Simulation summary

| crystal | space group | system | functional | remark | result | measured |
|---|---|---|---|---|---|---|
| Mo₂V₃Ti₂ | C2/m, #12 | - | rMS-RPBEl | - | density of states N(E) averaged over approximately EF ± 0.4 eV 1.368 states/eV per atom | - |
| 1T-TaS₂ | - | point defect Cr_Ta, 1 out of 9 | optB86b-vdW | - | density of states N(E) averaged over approximately EF ± 0.4 eV 0.442 states/eV per atom; spin polarisation of the electronic states near the Fermi level -6.04 %; total magnetization of the cell 2.196 Bohr magnetons; maximum local spin moment 2.324 Bohr magnetons | - |
| Au10ZnAg | C2/m | - | WC | - | density of states N(E) averaged over approximately EF ± 0.4 eV 0.287 states/eV per atom | - |
| Ga₆Co₃RuFe₂ | C2/m, #12 | - | SOGGA11 | - | density of states N(E) averaged over approximately EF ± 0.4 eV 0.971 states/eV per atom; spin polarisation of the electronic states near the Fermi level -14.04 %; maximum local spin moment 0.402 Bohr magnetons | - |
| Sn₄ZnAlIn₄Mg₂ | I222, #23 | under biaxial strain of -1.5% in the (010) plane | r2SCAN+D3(BJ)+SOC | - | density of states N(E) averaged over approximately EF ± 0.4 eV 0.342 states/eV per atom | - |
| Ga₃Au₆NbTa₂ | Cmmm, #65 | - | r2SCAN | - | density of states N(E) averaged over approximately EF ± 0.4 eV 0.459 states/eV per atom; highest phonon frequency at q = 0 for the cell used in the calculation 194.0 cm⁻¹ | - |
| Sn₂YLa | Pm, #6 | - | PBEsol | - | density of states N(E) averaged over approximately EF ± 0.4 eV 0.683 states/eV per atom; polycrystalline shear modulus in the Voigt-Reuss-Hill approximation 33.75 GPa; modulus of elasticity (Hill average) 86.63 GPa; alloy formation enthalpy from the Cmcm parent compounds LaSn and YSn 22.86 meV atom⁻¹; Poisson's ratio from the Hill-averaged bulk and shear moduli 0.283; longitudinal wave velocity of the polycrystalline aggregate 4.085 km/s | - |
| InSc₂N | C2/m, #12 | - | SOGGA11 | - | density of states N(E) averaged over approximately EF ± 0.4 eV 0.556 states/eV per atom | - |
| Cr8Sn | I4/mmm | - | PBEsol | - | density of states N(E) averaged over approximately EF ± 0.4 eV 0.784 states/eV per atom | - |
| IrTi₂WO₈ | Cmm2, #35 | pressurized to 20 GPa | r2SCAN | - | density of states N(E) averaged over approximately EF ± 0.4 eV 0.197 states/eV per atom | - |
| MgAgPdZn | Pmmm | - | r2SCAN | - | density of states N(E) averaged over approximately EF ± 0.4 eV 0.328 states/eV per atom | - |
| Ta2Se | P4/nmm | - | r2SCAN | - | density of states N(E) averaged over approximately EF ± 0.4 eV 0.555 states/eV per atom | - |
| Pt₆GeSi₂ | Fmmm, #69 | - | PBEsol | - | density of states N(E) averaged over approximately EF ± 0.4 eV 0.273 states/eV per atom | - |
| Ga₈Si₃GeO₄ | C2, #5 | under biaxial strain of +3% in the (100) plane | PBEsol | - | density of states N(E) averaged over approximately EF ± 0.4 eV 0.103 states/eV per atom; ΔE vs. the undeformed cell 13.71 meV atom⁻¹; mean in-plane stress (negative in compression) 4.150 GPa | - |
| Co₄ScSb₂ | P4₂/mnm, #136 | point defect Lu_Sc, 1 out of 4 | PBEsol | - | density of states N(E) averaged over approximately EF ± 0.4 eV 1.201 states/eV per atom; spin polarisation of the electronic states near the Fermi level -21.53 %; total magnetization of the cell 11.57 Bohr magnetons; maximum local spin moment 0.767 Bohr magnetons | - |
| Sn₂Cd₂Ir | P4/nbm, #125 | m/n superlattice, m = 2, n = 2 | WC | - | density of states N(E) averaged over approximately EF ± 0.4 eV 0.513 states/eV per atom | - |
| Zr2SnPt | C2/m | 4 + 4 superlattice | HSE12s | - | density of states N(E) averaged over approximately EF ± 0.4 eV 0.528 states/eV per atom | - |
| Mo₃HfS₆Te₂ | P3m1, #156 | - | HSE12s | - | density of states N(E) averaged over approximately EF ± 0.4 eV 0.123 states/eV per atom | - |
| Sn | Cmcm | - | PBEsol | - | density of states N(E) averaged over approximately EF ± 0.4 eV 0.092 states/eV per atom; polycrystalline shear modulus in the Voigt-Reuss-Hill approximation 17.77 GPa; modulus of elasticity (Hill average) 45.81 GPa; Poisson's ratio from the Hill-averaged bulk and shear moduli 0.289; empirical-model Hv 2.683 GPa; longitudinal wave velocity of the polycrystalline aggregate 3.379 km/s | Sn (I41/amd): Poisson's ratio 0.36, Vickers hardness 7 kgf/mm², or 0.069 GPa (microhardness), longitudinal speed of sound 3380 m/s (293 K); Sn (β (tetragonal), I41/amd): shear modulus 20.6 GPa; Sn (β, I41/amd): Young's modulus 54 GPa |
| body-centered cubic Mo | - | - | r2SCAN | - | density of states N(E) averaged over approximately EF ± 0.4 eV 0.613 states/eV per atom; polycrystalline shear modulus in the Voigt-Reuss-Hill approximation 127.8 GPa; modulus of elasticity (Hill average) 331.5 GPa; elastic modulus C11 494.0 GPa; elastic modulus C12 161.0 GPa; elastic modulus C44 106.9 GPa | shear modulus 120 GPa (polycrystal, arc-cast), Young's modulus 324 GPa (wire), C11 459 GPa (single crystal, 298 K), C12 176 GPa (single crystal, 293 K, ultrasonic), C44 109.2 GPa (bcc, 298 K) |
| PdRhY₂ | P4/mmm, #123 | point defect Ni_Pd, 1 out of 8 | PBEsol | - | density of states N(E) averaged over approximately EF ± 0.4 eV 0.569 states/eV per atom | - |
| Al₂PtCo | P2₁, #4 | - | r2SCAN | - | density of states N(E) averaged over approximately EF ± 0.4 eV 0.291 states/eV per atom; spin polarisation of the electronic states near the Fermi level -23.07 %; highest phonon frequency at q = 0 for the cell used in the calculation 395.6 cm⁻¹; maximum local spin moment 1.219 Bohr magnetons; alloy formation enthalpy from the P213 parent compounds PtAl and CoAl -29.45 meV atom⁻¹ | - |
| Laves phase RbBi2 | - | K atom occupying a Rb lattice site, 25% K | r2SCAN | doubtful: the k-mesh, or the interpolation on it, may be too coarse | density of states N(E) averaged over approximately EF ± 0.4 eV 0.512 states/eV per atom | - |
| Ag₂Ta₃ | Fmmm, #69 | - | r2SCAN | - | density of states N(E) averaged over approximately EF ± 0.4 eV 0.566 states/eV per atom; polycrystalline shear modulus in the Voigt-Reuss-Hill approximation 68.81 GPa; modulus of elasticity (Hill average) 182.1 GPa; Poisson's ratio from the Hill-averaged bulk and shear moduli 0.324; longitudinal wave velocity of the polycrystalline aggregate 4.285 km/s; polycrystalline transverse sound velocity 2.188 km/s | - |